Simulation summary

Formula	Space group	Case	Method	Remark	Result	experiment
In$_{2}$STe$_{2}$	I4$_{1}$md, #109	p-type conduction	HSE06 + spin-orbit coupling	-	thermopower at 600 K for a doping level of 1e+18 cm⁻³ 620 μV K⁻¹; thermopower at 600 K for a doping level of 1e+19 cm⁻³ 425 μV K⁻¹; thermopower at 600 K for a doping level of 1e+20 cm⁻³ 248 μV K⁻¹; thermopower at 600 K for a doping level of 1e+21 cm⁻³ 99 μV K⁻¹	-
AlInSn	F$\bar{4}$3m, #216	-	r²SCAN	-	⟨V$_{Bader}$⟩(In) 28.0 Å^3; ⟨V$_{Bader}$⟩(Al) 16.8 Å^3; ⟨V$_{Bader}$⟩(Sn) 32.9 Å^3	-
amorphous ZnO-In$_{2}$O$_{3}$-Ga$_{2}$O$_{3}$-WO$_{3}$ (molar ratio 63.7:13.7:11.2:11.2)	-	-	r2SCAN+rVV10	a learned potential made the glass	mass per unit volume 6.028 g cm⁻³; Young's modulus 95.696 GPa; mean coordination of the cations 4.647; mean bond distance 1.999 Å; E$_{form}$ -1.798 eV/atom	-
Ca$_{2}$Hf$_{7}$O$_{16}$	R$\bar{3}$, #148	Sm on the Ca site (Sm$_{\mathrm{Ca}}$), in the growth that favours it most	r2SCAN with HSE06 band edges	-	midgap formation energy -1.46 eV	-
ordered Hg$_{0.25}$Cd$_{0.75}$S	P$\bar{4}$3m, #215	S antisite on the Cd site (S$_{\mathrm{Cd}}$), in the growth that favours it most	r2SCAN+rVV10 with HSE06 band edges	further charges may be stable	formation energy at the VBM for charge state +4 1.81 eV; formation energy at the VBM for charge state +3 1.22 eV; formation energy at the VBM for charge state +2 1.02 eV; formation energy at the VBM for charge state +1 1.21 eV; formation energy at the VBM for charge state 0 1.99 eV; formation energy at the VBM for charge state -1 3.50 eV	-
TiS3	Cmcm	-	r2SCAN+rVV10 shifted to the HSE06 gap	-	real part of the refractive index for E ∥ a at 589 nm 3.43; index of refraction along b at a wavelength of 589 nm 3.19; index of refraction along c at a wavelength of 589 nm 2.63	-
CdAs2	P21/c	-	r2SCAN+rVV10	-	electron effective mass at 2° from the c axis 0.080 m₀; m$_{n}$* at 2° to the bc-plane normal 0.19 m₀; effective mass of electrons along the crystallographic b axis 0.27 m₀	CdAs2 (I4122): electron mass = 0.58 m_e (in the basal plane, cyclotron resonance)
fcc krypton	-	-	r2SCAN+rVV10	-	electron DOS effective mass 0.45 m₀; electron effective density of states (Nc) at 300 K 7.6e+18 cm^-3; effective mass (holes) 3.7 m₀; m$_{h}$* (DOS) 11 m₀; effective density of states in the valence band at 300 K 9.5e+20 cm^-3; E(VB) − E(VB−1) 0.00 eV	-
Ba$_{8}$GeP$_{8}$Sn$_{3}$	P1, #1	-0.8% biaxial strain in the (001) plane	PET-OMat-S (machine-learned potential)	-	strain energy E$_{s}$ 0.837 meV atom⁻¹; average in-plane stress (tensile positive) -0.537 GPa	-
HfNiZr	Fmmm, #69	-	r²SCAN	-	400–700 nm absorption cross section per volume of a sphere in water in the small-particle limit 16 μm²/μm³; 700–1350 nm absorption cross section per volume of a sphere in water in the small-particle limit 3.6 μm²/μm³	-
TbCuGe	P63mc	-	r²SCAN	-	enthalpy of formation -0.8 eV/atom	-
hexagonal La2O3	P-3m1	Ge on La's site next to Y on La's site	HSE	the host may rearrange around Ge_La–Y_La(-3)	metastable trap level E$_{t}$ − E$_{v}$ (2-/3-) 4.11 eV; metastable trap depth E$_{c}$ − E$_{t}$ (2-/3-) 1.20 eV	-
P6/mmm HfB2(11-20) on I4/mcm KN3(112)	-	-	r2SCAN+rVV10	this method failed a lab check: work of separation	ideal work of separation 1.57 J/m2	-
chalcopyrite BCuSe$_{2}$	I$\bar{4}$2d, #122	-	r²SCAN	-	elastic constant C$_{11}$ 151 GPa; elastic constant C$_{12}$ 69.7 GPa; elastic constant C$_{13}$ 74.8 GPa; elastic constant C$_{33}$ 139 GPa; elastic constant C$_{44}$ 69.1 GPa; elastic constant C$_{66}$ 73.8 GPa	-
lanthanum yttrium sulfide (LaYS$_{3}$)	P2$_{1}$/m, #11	at 600 K	r²SCAN	-	frequency at which the normalised accumulated lattice thermal conductivity reaches 50% 48 cm^-1; frequency at which the normalised accumulated lattice thermal conductivity reaches 90% 136 cm^-1	-
C$_{8}$H$_{11}$N$_{9}$O$_{5}$	P2$_{1}$/m, #11	-	r2SCAN+rVV10	-	⟨V$_{Bader}$⟩(C) 7.6 Å^3; ⟨V$_{Bader}$⟩(H) 4.8 Å^3; ⟨V$_{Bader}$⟩(O) 17.8 Å^3; ⟨V$_{Bader}$⟩(N) 12.1 Å^3	-
AgBF$_{6}$	P$\bar{1}$, #2	-	r2SCAN+rVV10	-	net magnetization 0.0 μB/atom	-
CSi$_{7}$	Cm, #8	-	GGA-PBEsol	-	frequency of the lowest Γ-point optical mode (negative values denote imaginary frequencies) 108.8 cm^-1	-
amorphous N$_{18.18}$O$_{45.45}$Si$_{36.36}$	-	Co on the Si site (Co$_{\mathrm{Si}}$)	HSE	this method missed its lab check in oxides; a learned potential made the glass; HSE06 spreads holes too much in silica	SD of vertical charge transition level from E$_{VBM}$ across defect sites (q: 0 → -1) 0.53 eV; SD of vertical charge transition level from E$_{VBM}$ across defect sites (q: -1 → -2) 0.42 eV; SD of vertical charge transition level from E$_{VBM}$ across defect sites (q: -2 → -1) 0.49 eV	-
Y4Rh3	R-3m	-	r²SCAN	-	ħω_p 3.70 eV; square root of the mean-square Fermi velocity 5.02 ×10⁵ m/s; resistivity–mean free path product (ρλ) 18.6 ×10⁻¹⁶ Ω m²; lowest plasma frequency ω$_{p}$ 3.69 eV; largest principal plasma frequency 3.73 eV; ρλ along the most favorable axis 18.4 ×10⁻¹⁶ Ω m²	-
Hf2Pd9Bi	P4/mmm	-	r²SCAN	-	Bi quadrupolar coupling magnitude 140 MHz; highest ν$_{NQR}$(Bi) 23.3 MHz	-
C$_{5}$H$_{5}$BBrF$_{4}$N	C2/c, #15	-	r2SCAN+rVV10	-	enthalpy of formation -1.0 eV/atom	-
HgSn3SbAs	P21/m	-	r2SCAN+rVV10	-	ε$_{2}$^inter(3 eV) 8.0; ε$_{2}$^inter(5 eV) 3.1	-
Mg2PtAl6	P-3m1	-	r²SCAN	-	unscreened free-carrier plasma energy ħω_p 5.45 eV; lowest principal unscreened plasma frequency 4.45 eV; lowest plasmon energy 15.52 eV; localized surface plasmon resonance quality factor −ε$_{1}$/ε$_{2}$ at 633 nm 0.41; solar absorptance at zero transmittance 29 %; visible transmittance T$_{vis}$ at a film thickness of 10 nm 15 %	-
C$_{30}$H$_{20}$Cl$_{2}$	P$\bar{1}$, #2	-	r2SCAN+rVV10	-	E(VB) − E(VB−1) 0.76 eV	-
AgInO$_{8}$Se$_{2}$	R$\bar{3}$, #148	-	r²SCAN	-	atomic volume 13 Å³/atom	-
beta-selenium dioxide	-	interstitial H atom (H$_{\mathrm{i}}$)	HSE	further charges may be stable; The perfect crystal gains by a distortion that a defect or a carrier set off in another calculation, so it is probably unstable at 0 K, and these numbers are for the undistorted form	trap level E$_{t}$ − E$_{v}$ (1+/1-) 3.33 eV; trap depth E$_{c}$ − E$_{t}$ (1+/1-) 1.86 eV	-
neodymium oxybromide (NdOBr)	P4/nmm, #129	electron transport	HSE	-	thermopower at 600 K for a doping level of 1e+18 cm⁻³ -693 μV K⁻¹; thermopower at 600 K for a doping level of 1e+19 cm⁻³ -497 μV K⁻¹; thermopower at 600 K for a doping level of 1e+20 cm⁻³ -320 μV K⁻¹; thermopower at 600 K for a doping level of 1e+21 cm⁻³ -178 μV K⁻¹	-
CuMnCrO4	Imma	(011) surface, ending in half a plane of Mn over Cu, from the bulk band edges	HSE	-	surface electron affinity 2.6 eV	-
BaF$_{12}$Ta$_{2}$	P1, #1	-	r²SCAN	-	elastic constant C$_{44}$ 14.3 GPa; elastic constant C$_{55}$ 7.8 GPa; elastic constant C$_{66}$ 4.5 GPa; elastic constant C$_{14}$ -1.3 GPa; elastic constant C$_{15}$ 4.4 GPa; elastic constant C$_{16}$ 0.0 GPa	-
O$_{11}$Te$_{3}$Th$_{2}$	P2$_{1}$/c, #14	-	r²SCAN	-	electron DOS effective mass 2.3 m₀; electron effective density of states (Nc) at 300 K 8.5e+19 cm^-3; energy difference between the first and second conduction bands 0.00 eV; effective mass (holes) 3.1 m₀; m$_{h}$* (DOS) 3.3 m₀; effective density of states in the valence band at 300 K 1.5e+20 cm^-3	-
Cu$_{2}$F$_{6}$Fe	P2$_{1}$/c, #14	-	r2SCAN+U	-	effective mass of electrons along the crystallographic b axis 19 m₀; m$_{n}$* at 22° to the bc-plane normal 36 m₀	-